Compound; Symmetry; System; Functional; Result; experiment
AlB2-type TiB2; P6/mmm; at 5 GPa; DFT-PBEsol; "wavenumber of the lowest-lying optical phonon at the Brillouin zone centre (negative if imaginary) 539.2 cm^-1; αV/3 (300 K) 4.253 ×10⁻⁶ K⁻¹; basal-plane linear expansion coefficient α⊥ at 300 K 3.183 ×10⁻⁶ K⁻¹; linear expansion coefficient α∥c at 300 K 6.394 ×10⁻⁶ K⁻¹; macroscopic Grüneisen parameter at 300 K 1.256; heat capacity at constant pressure (300 K) 42.81 J/(mol K)"; "TiB2 (AlB2 type, P6/mmm) at ambient pressure: linear thermal expansion coefficient 8.1 10⁻⁶/K; TiB2 (P6/mmm) at ambient pressure: linear thermal expansion coefficient 6.63 10⁻⁶/K (polycrystal, in the basal plane, 298 to 1023 K, high-temperature X-ray diffraction), linear thermal expansion coefficient 8.65 10⁻⁶/K (along c, 300 to 1000 K, X-ray diffraction), heat capacity 44.3 J/(mol K) (298 K)"
KLaO2; R-3m; -; PET-OMAD-S (machine-learned potential); "wavenumber of the lowest-lying optical phonon at the Brillouin zone centre (negative if imaginary) 106.4 cm^-1; αV/3 (300 K) 12.39 ×10⁻⁶ K⁻¹; basal-plane linear expansion coefficient α⊥ at 300 K 13.97 ×10⁻⁶ K⁻¹; linear expansion coefficient α∥c at 300 K 9.233 ×10⁻⁶ K⁻¹; macroscopic Grüneisen parameter at 300 K 1.717; heat capacity at constant pressure (300 K) 93.00 J/(mol K)"; -
copper indium telluride (CuInTe2); I-42d; -; DFT-PBEsol; "wavenumber of the lowest-lying optical phonon at the Brillouin zone centre (negative if imaginary) 49.18 cm^-1; αV/3 (300 K) 7.684 ×10⁻⁶ K⁻¹; macroscopic Grüneisen parameter at 300 K 0.864; heat capacity at constant pressure (300 K) 97.28 J/(mol K); S at 298.15 K 173.40 J/(mol K)"; linear thermal expansion coefficient 7.1 10⁻⁶/K (chalcopyrite, 300 K), standard entropy 180.8 J/(mol K) (298 K, integrated from measured Cp, low-temperature calorimetry)
AlB2-type ScB2; P6/mmm; at 10 GPa; DFT-PBEsol; "wavenumber of the lowest-lying optical phonon at the Brillouin zone centre (negative if imaginary) 455.7 cm^-1; αV/3 (300 K) 4.513 ×10⁻⁶ K⁻¹; basal-plane linear expansion coefficient α⊥ at 300 K 3.323 ×10⁻⁶ K⁻¹; linear expansion coefficient α∥c at 300 K 6.893 ×10⁻⁶ K⁻¹; macroscopic Grüneisen parameter at 300 K 1.172; heat capacity at constant pressure (300 K) 46.74 J/(mol K)"; "ScB2 (AlB2 type, P6/mmm) at ambient pressure: linear thermal expansion coefficient 7.6 10⁻⁶/K (along c, 293 to 873 K, X-ray diffraction); ScB2 (P6/mmm) at ambient pressure: linear thermal expansion coefficient 7.1 10⁻⁶/K (293 to 873 K, average over directions)"
xenotime-type lutetium phosphate (LuPO4); -; under 3 GPa pressure; DFT-PBEsol; "wavenumber of the lowest-lying optical phonon at the Brillouin zone centre (negative if imaginary) 100.3 cm^-1; αV/3 (300 K) 3.716 ×10⁻⁶ K⁻¹; basal-plane linear expansion coefficient α⊥ at 300 K 2.980 ×10⁻⁶ K⁻¹; linear expansion coefficient α∥c at 300 K 5.189 ×10⁻⁶ K⁻¹; macroscopic Grüneisen parameter at 300 K 0.774; heat capacity at constant pressure (300 K) 100.20 J/(mol K)"; "LuPO4 (I41/amd) at ambient pressure: linear thermal expansion coefficient 6 10⁻⁶/K (in the basal plane, 298 to 1273 K, high-temperature powder XRD), linear thermal expansion coefficient 7.2 10⁻⁶/K (along c, 298 to 1273 K, high-temperature powder XRD), heat capacity 99.72 J/(mol K) (298.15 K, fit to adiabatic and drop calorimetry); LuPO4 (zircon, I41/amd) at ambient pressure: linear thermal expansion coefficient 6.2 10⁻⁶/K (293 to 1273 K, dilatometer)"
Y3GaN4; P-4m2; -; PET-OMAD-S (machine-learned potential); "wavenumber of the lowest-lying optical phonon at the Brillouin zone centre (negative if imaginary) 90.58 cm^-1; αV/3 (300 K) 2.483 ×10⁻⁶ K⁻¹; macroscopic Grüneisen parameter at 300 K 0.420; heat capacity at constant pressure (300 K) 159.76 J/(mol K); S at 298.15 K 172.64 J/(mol K)"; -
Mg2PI; R-3m; -; PET-OMAD-S (machine-learned potential); "wavenumber of the lowest-lying optical phonon at the Brillouin zone centre (negative if imaginary) 29.45 cm^-1; αV/3 (300 K) 20.75 ×10⁻⁶ K⁻¹; basal-plane linear expansion coefficient α⊥ at 300 K 16.30 ×10⁻⁶ K⁻¹; linear expansion coefficient α∥c at 300 K 29.65 ×10⁻⁶ K⁻¹; macroscopic Grüneisen parameter at 300 K 1.714; heat capacity at constant pressure (300 K) 95.64 J/(mol K)"; -
ordered In0.5Ga0.5O; R-3m; -; PET-OMAD-S (machine-learned potential); "wavenumber of the lowest-lying optical phonon at the Brillouin zone centre (negative if imaginary) 62.26 cm^-1; αV/3 (300 K) 8.578 ×10⁻⁶ K⁻¹; basal-plane linear expansion coefficient α⊥ at 300 K 8.200 ×10⁻⁶ K⁻¹; linear expansion coefficient α∥c at 300 K 9.334 ×10⁻⁶ K⁻¹; macroscopic Grüneisen parameter at 300 K 1.266; heat capacity at constant pressure (300 K) 41.52 J/(mol K)"; -
In2AlSb3; I-4m2; -; PET-OMAD-S (machine-learned potential); "wavenumber of the lowest-lying optical phonon at the Brillouin zone centre (negative if imaginary) 45.33 cm^-1; αV/3 (300 K) 5.881 ×10⁻⁶ K⁻¹; macroscopic Grüneisen parameter at 300 K 0.660; heat capacity at constant pressure (300 K) 142.98 J/(mol K); S at 298.15 K 243.00 J/(mol K)"; -
fluorite-type ScH2; Fm-3m; -; DFT-PBEsol; "wavenumber of the lowest-lying optical phonon at the Brillouin zone centre (negative if imaginary) 1022 cm^-1; αV/3 (300 K) 6.086 ×10⁻⁶ K⁻¹; macroscopic Grüneisen parameter at 300 K 0.990; heat capacity at constant pressure (300 K) 30.39 J/(mol K); S at 298.15 K 28.089 J/(mol K)"; -
brizziite (sodium antimonate) (NaSbO3); -; -; PET-OMAD-S (machine-learned potential); "wavenumber of the lowest-lying optical phonon at the Brillouin zone centre (negative if imaginary) 145.7 cm^-1; αV/3 (300 K) 15.12 ×10⁻⁶ K⁻¹; macroscopic Grüneisen parameter at 300 K 1.215; heat capacity at constant pressure (300 K) 98.55 J/(mol K); S at 298.15 K 100.70 J/(mol K)"; -
rorisite (CaFCl); P4/nmm; -; PET-OMAD-S (machine-learned potential); "wavenumber of the lowest-lying optical phonon at the Brillouin zone centre (negative if imaginary) 140.8 cm^-1; αV/3 (300 K) 22.46 ×10⁻⁶ K⁻¹; macroscopic Grüneisen parameter at 300 K 1.696; heat capacity at constant pressure (300 K) 70.68 J/(mol K); S at 298.15 K 84.09 J/(mol K)"; -
LaPb3; Pm-3m; under 2 GPa pressure; DFT-PBEsol; "wavenumber of the lowest-lying optical phonon at the Brillouin zone centre (negative if imaginary) 63.64 cm^-1; αV/3 (300 K) 15.00 ×10⁻⁶ K⁻¹; macroscopic Grüneisen parameter at 300 K 1.956; heat capacity at constant pressure (300 K) 102.96 J/(mol K); S at 298.15 K 209.88 J/(mol K)"; LaPb3 (Pm-3m) at ambient pressure: linear thermal expansion coefficient 17.7 10⁻⁶/K (298 K, thermal expansion measured between 77 and 900 K)
HgMgS2; R3m; -; PET-OMAD-S (machine-learned potential); "wavenumber of the lowest-lying optical phonon at the Brillouin zone centre (negative if imaginary) 42.77 cm^-1; αV/3 (300 K) 1.371 ×10⁻⁶ K⁻¹; macroscopic Grüneisen parameter at 300 K 0.147; heat capacity at constant pressure (300 K) 91.16 J/(mol K); S at 298.15 K 140.20 J/(mol K)"; -
AgPt; P-3m1; -; DFT-PBEsol; "wavenumber of the lowest-lying optical phonon at the Brillouin zone centre (negative if imaginary) 41.68 cm^-1; αV/3 (300 K) 11.48 ×10⁻⁶ K⁻¹; basal-plane linear expansion coefficient α⊥ at 300 K 10.77 ×10⁻⁶ K⁻¹; linear expansion coefficient α∥c at 300 K 12.88 ×10⁻⁶ K⁻¹; macroscopic Grüneisen parameter at 300 K 2.534; heat capacity at constant pressure (300 K) 50.62 J/(mol K)"; -
hexagonal cadmium sulphide (CdS); -; -; PET-OMAD-S (machine-learned potential); "wavenumber of the lowest-lying optical phonon at the Brillouin zone centre (negative if imaginary) 41.04 cm^-1; αV/3 (300 K) 3.760 ×10⁻⁶ K⁻¹; macroscopic Grüneisen parameter at 300 K 0.436; heat capacity at constant pressure (300 K) 46.42 J/(mol K); S at 298.15 K 73.06 J/(mol K)"; linear thermal expansion coefficient 4 10⁻⁶/K (hexagonal, 300 K), Grüneisen parameter -0.8 (wurtzite, low-temperature limit, from thermal expansion), heat capacity 47.38 J/(mol K) (300 K, handbook value), standard entropy 17 cal/(mol K) (298.16 K)